Simulation summary

We ran r²SCAN+rVV10 on a neutral I vacancy (next to 2 Ga and 1 Y) in YGaI4 [C2/m] (36-atom cell) and found that its mean radial shift ⟨Δr⟩ of the defect's first neighbours (negative if inward) is -0.002 angstrom and its largest displacement magnitude among host-lattice atoms is 0.419 angstrom. We ran r²SCAN+SOC on YMnCuGe2 [I-4m2, tetragonal] and found that its local orbital moment on Cu for spin quantisation along the c axis is 0.005 μ_B and its orbital magnetic moment of copper with spins along the a axis is 0.003 μ_B. We ran DFT (r2SCAN) on La4P3O4 [Amm2, orthorhombic] and found that its density of states at the Fermi level is 0.069 per eV per atom. We ran r²SCAN+rVV10 on amorphous Si-Mg-O (cation ratio Si:Mg = 76:24) (remark: a learned potential made the glass; this method failed its lab check; its conductivities tend to be low) and found that its k_AF (T = 600 K) is 1.13 W m-1 K-1. When holes in the valence band of CaYAgSe3 [P2_1/m, monoclinic] is calculated with HSE06+SOC, the 900 K Seebeck coefficient when doped to 1e+18 carriers per cubic centimeter is 645 μV K⁻¹, the 900 K Seebeck coefficient when doped to 1e+19 carriers per cubic centimeter is 447 μV K⁻¹, the 900 K Seebeck coefficient when doped to 1e+20 carriers per cubic centimeter is 251 μV K⁻¹ and the 900 K Seebeck coefficient when doped to 1e+21 carriers per cubic centimeter is 81 μV K⁻¹. When HfZr2CoCu2Al3 [Amm2] is calculated with DFT (r2SCAN), the real part of the dielectric function at 633 nm is 0.53 and the Im(ε) at 633 nm is 20. We ran DFT (r2SCAN) on Zr2OsSi2 [P4/mbm] and found that its principal EFG component V_zz at the Zr site is 2.77 ×10²¹ V/m², its magnitude of e²qQ/h at the Zr site is 11.8 MHz, its highest-frequency Zr NQR line is 3.50 MHz and its silicon electric field gradient (EFG) asymmetry parameter is 0.66. We ran DFT (r2SCAN) on Nb2W4Si5 [Ibam, orthorhombic] and found that its mean atoms-in-molecules (AIM) charge on Nb is 1.09 e, its mean atoms-in-molecules (AIM) charge on W is 0.12 e and its mean atoms-in-molecules (AIM) charge on Si is -0.53 e. When a Ho vacancy (VHo) in huntite-type HoAl3(BO3)4 (in the growth that favours it most) is calculated with r²SCAN with HSE06 band edges, the formation energy for E_F in the middle of the band gap is 0.12 eV. We ran SevenNet-l3i5 (machine-learned potential) on KBe2BO3Cl2 [R32, rhombohedral] (remark: without LO-TO splitting) and found that its highest Γ-point phonon frequency is 1242 1/cm. We ran DFT (LDA) on 1T-HfS2 [P-3m1, trigonal] and found that its volume per atom is 20.7 A^3/atom. We ran r²SCAN+U on Sr2La2Mn4O11 [I4/mmm, tetragonal] and found that its La 5d orbital occupancy per atom is 1.1, its centre of gravity of the occupied La 5d states with respect to the Fermi energy is -4.22 eV, its La 4f orbital occupancy per atom is 0.2, its centre of gravity of the occupied La 4f states with respect to the Fermi energy is -3.23 eV, its Mn 3d orbital occupancy per atom is 4.9 and its centre of gravity of the occupied Mn 3d states with respect to the Fermi energy is -4.41 eV. When Rh replacing Ge (Rh_Ge) in A15 V3Ge [Pm-3n, cubic] (1 in 8) is calculated with r²SCAN+SOC, the density of electronic states g(E) within roughly 0.4 eV on either side of the Fermi level is 1.054 states/eV per atom. We ran hybrid DFT (HSE06) on a neutral Ti antisite on the Al site (TiAl) (next to 8 Al, 2 Ti and 2 W) in TiNb2WAl12 [Cmm2, orthorhombic] (48-atom cell) and found that its density of electronic states g(E) within roughly 0.4 eV on either side of the Fermi level is 0.158 states/eV per atom. We ran DFT (r2SCAN) on V2FeRu3 [P4/mmm, tetragonal] and found that its ρλ product along the least favorable axis is 18.2 ×10⁻¹⁶ Ω m² and its degree of spin polarization of the current is -21 %. When Mg12In3Sn [P4/mmm, tetragonal] is calculated with DFT (r2SCAN), the ε″ (interband, 0.5 eV) is 58, the ε″ (interband, 0.75 eV) is 23, the ε″ (interband, 1 eV) is 42, the ε″ (interband, 1.25 eV) is 53, the ε″ (interband, 1.5 eV) is 36 and the ε″ (interband, 2 eV) is 21. When tetragonal CHN (at 0.5 GPa) is calculated with HSE06+BSE, the binding energy of the lowest Q = 0 exciton is 4.438 eV, the lowest bright exciton energy is 5.164 eV and the RI at 589 nm (incl. excitons) is 1.633. We ran r²SCAN+rVV10 on Ir3Te8 [R-3, rhombohedral] and found that its energy width ΔE of the hyperbolic window is 0.10 eV and its average interband contribution to Im(ε) in the 800–2500 nm range is 8.6. We ran DFT (r2SCAN) on Hf8Zr7TaO32 [P1] and found that its rigidity modulus is 108 GPa and its modulus of elasticity is 280 GPa. We ran DFT (r2SCAN) on ZnAlF5 [C2/c, monoclinic] and found that its density of states effective mass for electrons is 0.57 mₑ, its N_c at room temperature is 1.1e+19 per cm³, its energy difference between the first and second conduction bands is 2.72 eV, its hole eff. mass is 13 mₑ, its density of states effective mass of holes is 18 mₑ and its effective density of states for holes at room temperature is 1.9e+21 per cm³. We ran MACE-MPA-0 (machine-learned potential) on Cu3Sn2Bi [P6_3/mmc, hexagonal] and found that its B_0 is 66 GPa. When Mn4Fe4F25 [P1, triclinic] is calculated with r²SCAN+U, the net spin moment is 0.52 Bohr magnetons per atom. When La2Ir5B4 [Fmmm, orthorhombic] is calculated with DFT (r2SCAN), the calculated band-gap energy is 0.00 eV. We ran DFT (r2SCAN) on Sr3Ta2O8 [C2/c, monoclinic] and found that its Ta 5d orbital occupancy per atom is 2.4, its mean energy of the filled tantalum 5d states measured from the valence band edge is -3.34 eV, its O 2p orbital occupancy per atom is 5.1 and its mean energy of the filled oxygen 2p states measured from the valence band edge is -1.95 eV. When Y5AgSe8 [F-43m, cubic] is calculated with r²SCAN+SOC, the valence-band Δ_SO is 0.23 eV, the spin-orbit-induced spin splitting in the valence band is 0.00 meV and the conduction-band spin splitting is 0.00 meV. When Cr replacing Ti (CrTi) in SrTiN2 [P4/nmm, tetragonal] is calculated with r²SCAN with HSE06 band edges (remark: further charges may be stable), the (2+/+) defect level below the bottom of the conduction band is 1.64 eV and the (+/0) defect level above the top of the valence band is 1.67 eV. When CaZr2Ir2 [I4/mmm, tetragonal] (+1.5% biaxial strain in the (001) plane) is calculated with DFT-PBEsol, the density of electronic states g(E) within roughly 0.2 eV on either side of the Fermi level is 0.747 states/eV per atom, the strain energy per atom is 4.702 meV/atom and the average in-plane normal stress (+ tensile, − compressive) is 2.230 GPa. We ran r²SCAN+rVV10 on CrHfTe4 [P2/m, monoclinic] and found that its geometric thickness of one layer (without vdW radii) is 3.55 angstrom, its basal spacing of the crystal is 6.56 angstrom and its minimum interlayer atom–atom distance is 3.89 angstrom. We ran DFT (r2SCAN) on monoclinic AlNbO4 (at 300 K) and found that its lattice component of thermal conductivity (κ_l) is 17 W m-1 K-1, its lattice contribution to thermal conductivity in the isotopically pure limit is 17 W m-1 K-1, its lattice thermal conductivity κ_L for 100 nm grains is 9.1 W m-1 K-1, its lattice contribution to the thermal diffusivity is 6.9 mm²/s, its ρc_v is 2.47 MJ/(m³ K) and its heat-capacity-weighted anharmonic phonon linewidth as a percentage of frequency is 1.3. Measurements on it find a thermal conductivity of 2 W/(m K) (polycrystal, 90.6% dense, 298 K, laser flash with DSC heat capacity). When YZn3Ga2 [Immm, orthorhombic] is calculated with DFT (r2SCAN), the density of states at the Fermi level is 0.22 per eV per atom. We ran r²SCAN+rVV10 on the Bi2Sn2O7(110)/ferroelectric orthorhombic ZrO2(110) interface and found that its work of separation W_sep is 1.59 J/m², its minimum distance across the interface d_min is 1.98 angstrom and its interfacial dipole is 0.12 eV. We ran PET-OMat-S (machine-learned potential) on fcc Pt and found that its volume per atom is 15.6 A^3/atom. As measured, it has a volume of 15.08 Å³/atom (diffraction).